{"formula": "AlBNP", "sg": "P3m1", "case": "-1.5% uniaxial strain along [1-100], other dimensions held", "xc": "HSE", "calculated smallest direct gap [eV]": 2.168}
{"formula": "antifluorite dipotassium telluride", "case": "+1% equibiaxial strain in (001)", "xc": "GW (G0W0@PBEsol)", "calculated smallest direct gap [eV]": 3.665}
{"formula": "beryllium difluoride", "sg": "Fm-3m", "xc": "HSE06@PBE", "calculated smallest direct gap [eV]": 9.847}
{"formula": "KLaHfTiO6", "sg": "F-43m", "case": "at a pressure of 8 GPa", "xc": "GGA-PBEsol", "calculated smallest direct gap [eV]": 2.447}
{"formula": "Cd3SeS2(110) surface", "sg": "Cmc2_1", "case": "18.8 Å thick film", "xc": "HSE06@PBE", "calculated smallest direct gap [eV]": 2.139}
{"formula": "InGaP2", "sg": "P3m1", "measured": "InGaP2 (alloy, F-43m): band gap = 1.9 eV (295 K)", "xc": "GGA-PBEsol", "calculated smallest direct gap [eV]": 0.852}
{"formula": "Mg3Sb2", "sg": "P-3m1", "case": "-0.5% uniaxial strain along [11-20]", "xc": "HSE06@PBE", "calculated smallest direct gap [eV]": 1.764}
{"formula": "KZnAs", "sg": "P6_3/mmc", "case": "+0.5% uniaxial deformation along [0001]", "xc": "GGA-PBEsol", "calculated smallest direct gap [eV]": 0.375}